DFT results

formula & space group & method & result & lab value \\
\hline
Bi12TiO20 & I23 & vdW-DF2 & unit cell dimension a 10.564 Å & a = 10.177 Å (sillenite, single crystal) \\
rhombohedral Li$_{2}$SeI$_{6}$ & R$\bar{3}$ & LDA & electron effective mass 0.74 m0 & - \\
monoclinic SrHfGe$_{2}$O$_{7}$ & C2 & r²SCAN & shortest Ge–O bond length 1.73 Å; shortest Hf–O bond length 2.05 Å; shortest Sr–O bond length 2.40 Å & - \\
MoSi2-type Zr2Pd & I4/mmm & r²SCAN & ε$_{2}$ at 0.5 eV excluding the intraband (Drude) term 26; ε$_{2}$ at 0.75 eV excluding the intraband (Drude) term 40; ε$_{2}$ at 1 eV excluding the intraband (Drude) term 44; ε$_{2}$ at 1.25 eV excluding the intraband (Drude) term 30; ε$_{2}$ at 1.5 eV excluding the intraband (Drude) term 33; ε$_{2}$ at 2 eV excluding the intraband (Drude) term 26 & - \\
hexagonal rubidium hexafluoromanganate(IV) & P6$_{3}$mc & r²SCAN+SOC & Mn orbital magnetic moment (spin quantization axis along c) -0.017 μ_B; m$_{orb}$(Mn) for M ∥ a -0.017 μ_B & - \\
C14H18CuIN4S2 & C2/c & r²SCAN+rVV10 & 2p orbital population per C atom (occupied states) 2.7; band center ε_2p − E$_{VBM}$ of occupied C states -6.06 eV; 3p orbital population per S atom (occupied states) 3.8; band center ε_3p − E$_{VBM}$ of occupied S states -3.67 eV; 5p orbital population per I atom (occupied states) 5.6; band center ε_5p − E$_{VBM}$ of occupied I states -1.38 eV & - \\
Zn2TiO4 & C2 & r²SCAN & V/N 11 Å³ per atom & Zn2TiO4 (P4322): volume = 10.81 Å³/atom (diffraction) \\
monoclinic Ti$_{7}$In$_{3}$ & C2/m & r²SCAN & plasma energy 1.58 eV; root mean square (RMS) electron velocity on the Fermi surface 1.74 ×10⁵ m/s; figure of merit ρ$_{0λ}$ 35.8 ×10⁻¹⁶ Ω m²; minimum unscreened plasma frequency 1.36 eV; largest principal plasma frequency 1.77 eV; resistivity scaling figure of merit ρλ for the best axis 29.1 ×10⁻¹⁶ Ω m² & - \\